DFT results

crystal, symmetry, system, theory, remark, ω_max(Γ) [cm^-1], measured
NaCl-type potassium iodide, -, -, PBE+D3(BJ), without LO-TO splitting, 108, "KI (Fm-3m): highest zone-centre phonon = 101 cm⁻¹ (film, far-infrared transmission)"
w-BN, P63mc, -, GGA-PBEsol, without LO-TO splitting, 1116, "BN (hexagonal, AA' stacking, P63/mmc): highest zone-centre phonon = 1366 cm⁻¹ (Raman spectroscopy)"
NiAs-type RhBi, -, -, GGA-PBEsol, without LO-TO splitting, 186, -
rutile SnO2, P42/mnm, "-3% biaxial strain in the (001) plane, other dimensions held", PBEsol+D3, without LO-TO splitting, 813, "unstrained SnO2 (rutile, P42/mnm): highest zone-centre phonon = 782 cm⁻¹ (single crystal, B2g)"
ordered Ga0.5In0.5N, I-42d, -, PET-OMAD-S (machine-learned potential), without LO-TO splitting, 625, -
rock-salt cesium fluoride, Fm-3m, -, GGA-PBEsol, without LO-TO splitting, 119, "CsF (Fm-3m): highest zone-centre phonon = 127 cm⁻¹ (film, far-infrared transmission)"
CaGa2P2, P63/mmc, -, r²SCAN+rVV10, without LO-TO splitting, 336, -
CdAl4, R-3m, -, SevenNet-0 (machine-learned potential), without LO-TO splitting, 262, -